Computed values

Formula	Space group	Case	Functional	Volume per atom [Å³ per atom]	experiment
HfMnAs	Pnma, No. 62	-	DFT (r2SCAN)	16	-
Sc3AgGa2	P4/mmm, No. 123	-	PET-OMAD-S (machine-learned potential)	19	-
SrLaIr2Ge4	Amm2, No. 38	-	DFT (r2SCAN)	21	-
TiSi2C3	P3m1, No. 156	-	TM	11	-
Pd5GaTe	P4/mmm, No. 123	-	DFT (r2SCAN)	17	-
AgAlO2	Pna21	+0.5% uniaxial strain along [010]	DFT (PBEsol)	13	unstrained AgAlO2 (Pna21): volume 12.73 Å³/atom (diffraction)
YMg2Ga2	I4/mmm	-	DFT (r2SCAN)	21	-
CaNiGe	P4/nmm, No. 129	-	DFT (PBEsol)	19	-
VSe	P63/mmc, No. 194	-	DFT (r2SCAN)	18	volume 16.59 Å³/atom (diffraction)
Lu2Y2GaN5	R-3m, No. 166	-	OFR2	13	-
TeSe2	R-3m, No. 166	-	r2SCAN+D3(BJ)	28	-
Cs3PS3	R3m	-1.5% uniaxial strain along [1-100]	hybrid DFT (HSE06)	35	-
Ra2DyNbO6	Fm-3m, No. 225	-	DFT (r2SCAN)	16	-
Mg2FeAsO6	R3	-	r2SCAN+U	10	-
Sr3NdO4	P2/c, No. 13	-	r2SCAN+rVV10	17	-
Cd2Sn2As2BiSb	C2, No. 5	-	DFT (PBEsol)	32	-